{"formula": "CuGaS2 (I-42d, 16 atoms per cell, experimental value quoted from Hahn et al.)", "source": "experimental", "unit-cell volume [Å³]": 299}
{"formula": "BAsO4 (tetragonal, I-4, Z = 2)", "source": "experimental", "unit-cell volume [Å³]": 135}
{"formula": "Li2Ca (P63/mmc, Z = 4, powder X-ray diffraction)", "source": "experimental", "unit-cell volume [Å³]": 351}
{"formula": "NdOI (PbFCl type, P4/nmm, 6 atoms per cell)", "source": "experimental", "unit-cell volume [Å³]": 151}
{"formula": "AuCl (I41/amd, 16 atoms per cell, single crystal)", "source": "experimental", "unit-cell volume [Å³]": 393}
{"formula": "BaTmFeCuO5 (alloy, P4mm, 9 atoms per cell, powder XRD)", "source": "experimental", "unit-cell volume [Å³]": 114}
{"formula": "YPbAu (F-43m, Z = 4, quoted from the structure study of Marazza et al.)", "source": "experimental", "unit-cell volume [Å³]": 305}
{"formula": "CdH14C4N2Cl4 (P21/c, Z = 2, 293 K, diffraction)", "source": "experimental", "unit-cell volume [Å³]": 543}
{"formula": "Ba2Tl2CuO6 (Cmce, 44 atoms per cell, diffraction)", "source": "experimental", "unit-cell volume [Å³]": 698}
{"formula": "CuInO2 (R-3m, hexagonal axes, Z = 3, powder)", "source": "experimental", "unit-cell volume [Å³]": 163}
{"formula": "C3H8O2N4 (P21/c, Z = 4, 293 K, diffraction)", "source": "experimental", "unit-cell volume [Å³]": 617}
{"formula": "PrRhC2 (orthorhombic Amm2, Amm2, 8 atoms per cell, powder XRD)", "source": "experimental", "unit-cell volume [Å³]": 115}
{"formula": "PbS (rock salt, Fm-3m, Z = 4, 298 K)", "source": "experimental", "unit-cell volume [Å³]": 213}
{"formula": "ScH13Cl2O7 (Pnnm, Z = 4, diffraction)", "source": "experimental", "unit-cell volume [Å³]": 967}
{"formula": "FeGa3 (P42/mnm, 16 atoms per cell)", "source": "experimental", "unit-cell volume [Å³]": 257}
{"formula": "TaN (δ, WC type, P-6m2, 2 atoms per cell, N-deficient, TaN0.80-TaN0.90)", "source": "experimental", "unit-cell volume [Å³]": 21}
{"formula": "SrV2P2H8O14 (Cc, 108 atoms per cell, diffraction)", "source": "experimental", "unit-cell volume [Å³]": 1030}
{"formula": "FePt3 (Pm-3m, Z = 1, diffraction)", "source": "experimental", "unit-cell volume [Å³]": 58}
{"formula": "MgCr2O4 (spinel, Fd-3m, 56 atoms per cell, 298 K)", "source": "experimental", "unit-cell volume [Å³]": 580}
{"formula": "KNpAgS3 (Cmcm, Z = 4, single crystal, 296 K, single-crystal X-ray diffraction)", "source": "experimental", "unit-cell volume [Å³]": 592}
{"formula": "YVO4 (I41/amd, 24 atoms per cell, X-ray diffraction)", "source": "experimental", "unit-cell volume [Å³]": 316}
{"formula": "Ta2Be17 (Th2Zn17 type, R-3m, hexagonal axes, 57 atoms per cell)", "source": "experimental", "unit-cell volume [Å³]": 508}
{"formula": "LiBeH5N2F4 (Pna21, 52 atoms per cell, diffraction)", "source": "experimental", "unit-cell volume [Å³]": 448}
{"formula": "YBaCuFeO5 (P4mm, 9 atoms per cell)", "source": "experimental", "unit-cell volume [Å³]": 114}